Formula	Space group	Case	Method	Remark	Result	experiment
LaSc2P3	P-3m1	-	DFT-r2SCAN	-	elastic constant (C11) 159 GPa; elastic constant (C12) 49.1 GPa; elastic constant (C13) 59.9 GPa; elastic constant (C33) 157 GPa; elastic constant (C44) 68.3 GPa; elastic constant (C14) 15.9 GPa	-
ScGe/Si(110) Schottky contact	-	-	r²SCAN with HSE06 band edges	-	electron barrier 0.27 eV; hole barrier 0.85 eV	-
Sc5Ir6Sn	Immm	-	DFT-r2SCAN	-	net spin moment (with spin-orbit coupling) 0.00 μB per formula unit	-
rhombohedral Mg2CdHg4S7	R3m	-	DFT-PBEsol	-	bulk modulus 59 GPa	-
rhombohedral Cs8Ga11Cl	R-3c	-	r²SCAN shifted to the HSE06 gap	-	calculated onset above band gap 0.10 eV; onset of direct absorption at 10 per μm 1.73 eV; direct absorption at 589 nm 42 per μm; efficiency of an ideal solar cell 0.5 μm thick by direct absorption 30.1 %	-
InAl3Sb4	P3m1	-	DFT (LDA)	without LO-TO splitting	top optical phonon 328 cm⁻¹	-
tetragonal RuGa2	I4/mmm	-	PET-OMAD-S (machine-learned potential)	-	bulk modulus 167 GPa	-
rhombohedral CaHf4Se8	R-3m	-	r²SCAN+rVV10	-	shear modulus 31.7 GPa; Young's modulus 76.6 GPa; Poisson ratio 0.21; density 6.98 g/cm³; hydrostatic bulk modulus 39.5 GPa; universal anisotropy index 1.4	-
Cc Cu2SiS3(010) with a Fm-3m RbH(110) overlayer	-	-	r²SCAN+rVV10 with HSE06 band edges	-	valence offset (film less substrate) 0.435 eV; conduction offset (film less substrate) 1.83 eV	-
monoclinic HfZr2Se4	C2/m	-	DFT-HSE06	-	calculated band gap 0.00 eV	-
trigonal KCoTeO6	P312	-	r²SCAN+U	-	effective density of valence states at 300 K 1.1e+20 per cm³; distance to the next valence band of its spin 0.32 eV; distance to the valence top of the other spin 0.37 eV	-
rhombohedral graphite (C)	R-3m	at 3 GPa	rev-vdW-DF2	-	volume 8.2 Å³ per atom	C (R-3m) at ambient pressure: volume 8.74 Å³/atom (diffraction)